Simulation summary

With BEEF-vdW, we obtain for indium orthoniobate (InNbO₄) (P2/c) a lattice parameter a of 4.907 Å, a b lattice parameter of 5.895 Å, a lattice parameter c of 5.213 Å and a lattice parameter β of 91.01 °. In experiments on InNbO4 (P2/c), a = 4.836, b = 5.771, c = 5.144 Å (powder X-ray diffraction, on the paper's own axes).
Calculations on Ba₂MnZrSe₅ (Cmc2₁) with r2SCAN+rVV10 yield a me*[100] of 0.25 m0, an electron effective mass along [001] of 1.1 m0 and an electron effective mass along the b axis of 6.0 m0.
With DD-RSH-CAM with spin-orbit coupling, we obtain for cubic Y2O3 (Ia-3) (on the r2SCAN structure) a calculated energy gap of 7.05 eV. Experiment gives it a band gap of 5.6 eV (approximate value).
Calculations on electron carriers in GeP₂Se₆ (R3) with r2SCAN + spin-orbit coupling (remark: The undoped crystal's own electrons and holes change the coefficient by 10 μV/K or more up to 10¹⁸ per cm³ at 600 K and up to 10¹⁹ at 900 K, and the second set's often at heavier doping and lower temperature too. Those values hang on the gap, and on giving electrons and holes the same relaxation time. r2SCAN usually makes a gap too narrow. HSE06 gives these bands a gap of 1.01 eV) yield a Seebeck coefficient at 900 K and a carrier concentration of 1e+18 cm⁻³ of -236 uV/K, a Seebeck coefficient at 900 K and a carrier concentration of 1e+19 cm⁻³ of -299 uV/K, a Seebeck coefficient at 900 K and a carrier concentration of 1e+20 cm⁻³ of -212 uV/K and a Seebeck coefficient at 900 K and a carrier concentration of 1e+21 cm⁻³ of -110 uV/K.
With r²SCAN, we obtain for vacancy-mediated Ca diffusion on the Zn sublattice in zinc-blende ZnS (q=-2) (remark: The r2SCAN search in 216 sites also met a path whose top is at only about 1.3 eV) a migration barrier in all three dimensions of 1.66 eV.
With HSE06+D3, we obtain for GaBr₂I (P1̄) (under 4 GPa) a calculated energy gap of 3.41 eV.
With r2SCAN+rVV10, we obtain for HfMnTe₄ (P3̄m1) a net magnetic moment μ of 0.51 μB per atom.
Calculations on α-mercury diiodide with r2SCAN+rVV10 yield a formation energy relative to the convex hull of 0.0 meV/atom, a cohesive energy of the solid of 1.54 eV/atom, a density ρ of 6.25 g/cc and a formation energy per atom including spin-orbit coupling of -0.329 eV/atom. As measured, HgI2 (P42/nmc) has a cohesive energy of 1.31 eV per atom (heats of formation), a density of 6.28 g/cm³ (red tetragonal, 298 K) and a formation enthalpy of -105 kJ/mol (298 K).
With PET-OMat-S+D3(BJ) (machine-learned potential), we obtain for ZrSiC₂ (P3m1) (under 2.5 GPa) a lowest optical phonon frequency at Γ (imaginary shown as negative) of 147.4 1/cm.
Calculations on Fe5ZnAl2 (I4/mmm) with r²SCAN yield a R at λ = 450 nm of 49 %, a R at λ = 550 nm of 51 %, a R at λ = 633 nm of 55 % and a R at λ = 650 nm of 57 %.
With PET-OMAD-S (machine-learned potential), we obtain for In₅AsSb₄ (Cmmm) a mean atomic volume of 26.2 A^3/atom.
With r2SCAN+U, we obtain for a (0 0 1) slab of inverse spinel nickel(II) aluminate (P4₁22) (top layer a half layer of Al, then NiAlO₄) a local magnetic moment of the topmost Ni atoms of 1.63 Bohr magnetons.
With r²SCAN, we obtain for LaNiSi₂ (Cmmm) a σ_abs/V for a small spherical nanoparticle in water at λ = 400–700 nm of 17 μm²/μm³ and a σ_abs/V for a small spherical nanoparticle in water at λ = 700–1350 nm of 5.3 μm²/μm³.
With r²SCAN, we obtain for Rh6PdPt (P4/mmm) a real part of the dielectric function at 633 nm of -34 and an imaginary part of the dielectric constant at a wavelength of 633 nm of 30.
With r2SCAN+rVV10, we obtain for CsLaSnSe₃ (P2₁/m) a minimum tin–selenium bond distance d_min of 2.63 Å, a minimum lanthanum–selenium bond distance d_min of 2.96 Å and a minimum cesium–selenium bond distance d_min of 3.60 Å.
With r²SCAN, we obtain for InSnF₇ (P2₁/c) a formation energy relative to the convex hull of 0.0 meV/atom, a cohesive energy of the solid of 4.05 eV/atom, a density ρ of 5.07 g/cc and a formation energy per atom including spin-orbit coupling of -2.733 eV/atom.
Calculations on B1 indium monoarsenide with r²SCAN yield a relative increase in electrical resistivity with temperature at 300 K of 0.34 % per K, a ρ(77 K) of 7.1 μΩ·cm, a lowest 8 nm nanowire resistivity among the three axes at 300 K of 43 μΩ·cm, a current-weighted electron mean free path at 300 K of 3.2 nm, a transport relaxation time τtr (Drude model, 300 K) of 3.1 fs and an electron thermal conductivity ke at 300 K (WF law) of 22 W/m·K.
With r2SCAN+rVV10, we obtain for LaY₂Sb₃ (Immm) a number of electrons in occupied 5p states per Sb atom of 3.9 and an occupied Sb 5p band centre relative to EF of -2.03 eV.
With r2SCAN+U+rVV10 shifted to the HSE06 gap, we obtain for Mg5MnCl12 (C2/m) a n∞ of 1.73, an ε∞ of 2.98, a refractive index n (λ = 589 nm) of 1.75, a long-wavelength refractive-index anisotropy of 0.028, a birefringence Δn at 589 nm of 0.030 and a constringence of 50.
With PBEsol+U+SOC, we obtain for Be2Pr2GeO7 (P-421m) (remark: not the ground state) a largest on-site spin moment of 1.867 Bohr magnetons and a maximum absolute local orbital moment of 0.840 Bohr magnetons.
With r2SCAN+U, we obtain for a random alloy of Ni0.667Ca0.333Nb2O6 (Pbcn) an average Ni–O nearest-neighbor distance of 2.09 Å and an average Ca–O nearest-neighbor distance of 2.30 Å.
With HSE06, we obtain for wurtsalt ZnZrN₂ a calculated lowest direct bandgap of 3.93 eV.
Calculations on Ag4SnP10 (R3m) with HSE06 + spin-orbit coupling yield a Seebeck coefficient Sa of the undoped material at 300 K of 4 uV/K, a Seebeck coefficient Sa of the undoped material at 600 K of 3 uV/K, a Seebeck coefficient Sa of the undoped material at 900 K of 0 uV/K, a Seebeck coefficient Sc of the undoped material at 300 K of -115 uV/K, a Seebeck coefficient Sc of the undoped material at 600 K of -121 uV/K and a Seebeck coefficient Sc of the undoped material at 900 K of -126 uV/K.
With r²SCAN, we obtain for LaPtAl (P6̄2m) a La-5d N(EF) per eV per La atom of 0.75, a La-4f N(EF) per eV per La atom of 0.12, a Pt-5d N(EF) per eV per Pt atom of 0.21 and an Al-3p N(EF) per eV per Al atom of 0.64.